Calculated properties

r²SCAN gives Ti3RuZn2 (I4/mmm) (ordered I4/mmm structure with 67% unlike-atom pairs) an average volume per atom of 15.0 Å3/atom.
r2SCAN+rVV10 shifted to the HSE06 gap gives C13H10N2O8 (P-1) an energy at which direct absorption first reaches 1 per micrometre of 3.99 eV, a calculated E_onset − E_g of 0.08 eV, an energy at which direct absorption first reaches 10 per micrometre of 4.24 eV, an absorption coefficient at 589 nm from direct transitions of 0.00 per μm and an ideal solar cell efficiency η (thickness L = 0.5 μm, direct absorption) of 0.0 %.
r²SCAN predicts that Ta2Pd4Pt (C2/m) has an electric field gradient asymmetry η at the tantalum nucleus of 0.79, a magnitude of e²qQ/h at the Ta site of 162 MHz and a highest Ta NQR frequency of 32.3 MHz.
r²SCAN gives Y3Fe4B4C3 (I4/mmm) a V_zz at the Fe nucleus of 2.30 ×10²¹ V/m² and an electric field gradient asymmetry η at the iron nucleus of 0.55.
r2SCAN with spin–orbit coupling gives holes in the valence band of Ba(SCN)Cl (P2_1/m) a maximum PF/τ at 300 K of 15 ×10¹⁰ W/(m K² s), a maximum PF/τ at 600 K of 28 ×10¹⁰ W/(m K² s) and a maximum PF/τ at 900 K of 32 ×10¹⁰ W/(m K² s).
r²SCAN gives VMnGe (Pnma) an average partial charge on vanadium by Bader partitioning of 0.95 e, an average partial charge on manganese by Bader partitioning of 0.28 e and an average partial charge on germanium by Bader partitioning of -1.23 e.
r²SCAN gives a neutral vacancy on the Ti sublattice in anatase (TiO2) (Ti-rich conditions) a ΔE_f without atomic relaxation of 17.71 eV and a total moment difference (final − initial) of 2 μB.
r2SCAN with spin–orbit coupling gives n-type conduction in Ag2MgSnS4 (I-4) a maximum PF/τ at 300 K of 1.8 ×10¹⁰ W/(m K² s), a maximum PF/τ at 600 K of 4.8 ×10¹⁰ W/(m K² s) and a maximum PF/τ at 900 K of 8.6 ×10¹⁰ W/(m K² s).
r2SCAN+rVV10 gives NaInNpS4 (Imma) a magnitude of the Np spin magnetic moment with spin-orbit coupling of 2.80 μB.
r2SCAN with spin–orbit coupling predicts that n-type conduction in Cu2CdSnTe2S2 (Fmm2) (remark: The undoped crystal's own electrons and holes change the coefficient by 10 μV/K or more up to 10¹⁸ per cm³ at 300 K, up to 10¹⁹ at 600 K and up to 10²⁰ at 900 K, and the second set's often at heavier doping and lower temperature too. Those values hang on the gap, and on giving electrons and holes the same relaxation time. r2SCAN usually makes a gap too narrow. HSE06 gives these bands a gap of 0.53 eV) has a 300 K Seebeck coefficient when doped to 1e+18 carriers per cubic centimeter of -135 μV K⁻¹, a 300 K Seebeck coefficient when doped to 1e+19 carriers per cubic centimeter of -143 μV K⁻¹ and a 300 K Seebeck coefficient when doped to 1e+20 carriers per cubic centimeter of -51 μV K⁻¹.
r2SCAN+D4 predicts that C3H12GaN (R3m) (under 2 GPa pressure) (remark: doubtful) has an average electron effective mass of 1.79 m₀.
HSE06 with spin–orbit coupling predicts that n-type conduction in AgHg2AlSe4 (I-42m) has a maximum PF/τ at 300 K of 1.2 ×10¹⁰ W/(m K² s), a maximum PF/τ at 600 K of 3.2 ×10¹⁰ W/(m K² s) and a maximum PF/τ at 900 K of 5.9 ×10¹⁰ W/(m K² s).
HSE gives NaCrSe2 (P-3m1) (at 3 GPa) an average volume per atom of 19.8 Å3/atom. When NaCrSe2 (R-3m) at ambient pressure is measured, the volume is 20.34 Å³/atom (4 K, diffraction).
WC predicts that RbBrF6 (R-3m) ((10-10) plane strained biaxially by +1.5%) (remark: without LO-TO splitting) has a highest Γ-point phonon frequency of 536 cm^-1. Experiment gives unstrained RbBrF6 (R-3) a highest zone-centre phonon of 564 cm⁻¹ (powder, Raman spectroscopy at room temperature).
r2SCAN+rVV10 predicts that HfVTe4 (P2/m) has a stiffness coefficient c44 of 15.8 GPa, a stiffness coefficient c55 of 15.6 GPa, a stiffness coefficient c66 of 27.2 GPa, a stiffness coefficient c15 of -6.0 GPa, a stiffness coefficient c25 of 4.9 GPa and a stiffness coefficient c35 of 0.3 GPa.
LDA predicts that Sn3SiGe4 (Cm) (under 0.5 GPa pressure) has an average volume per atom of 25.4 Å3/atom.